[SevenNet-l3i5+D3(BJ) (machine-learned potential)] ordered Cd0.25Hg0.75S (R3m, No. 160), under uniaxial strain of -2.4% in the [11-20] direction: ΔE vs. the undeformed cell = 1.645 meV/atom, tension-positive uniaxial stress = -0.840 GPa
[r2SCAN meta-GGA] wurtzite ZnO (P63mc): lowest optical-branch frequency at the BZ center (negative for an imaginary mode) = 92.09 cm-1, lattice thermal conductivity (κxx + κyy + κzz)/3 at 300 K = 50.89 W/(m K), lattice thermal conductivity κ⊥ (normal to c) at 300 K = 49.04 W/(m K), c-axis phonon thermal conductivity κph at T = 300 K = 54.59 W/(m K), average lattice thermal conductivity of the isotopically pure crystal at 300 K = 56.60 W/(m K) [observed: thermal conductivity 54 W/(m K) (hexagonal, 300 K, mean over crystal axes), thermal conductivity 42 W/(m K) (in the basal plane, 295 K, time-domain thermoreflectance), thermal conductivity 54 W/(m K) (single crystal, along c, 300 K)]
[r2SCAN meta-GGA] SrAg2TiS4 (I222, No. 23): energy above the ground-state hull = 17 meV/atom, cohesive energy = 4.21 eV per atom, crystal density = 4.35 g/cm³
[DD-RSH-CAM] C3H12NNaO8P2 (P-1, No. 2), O vacancy defect, 2i Wyckoff site with reduced coordinates (0.4, 0.34, 0.58): (0/-2) defect level above the top of the valence band = 7.40 eV, (0/-2) defect level below the bottom of the conduction band = 1.96 eV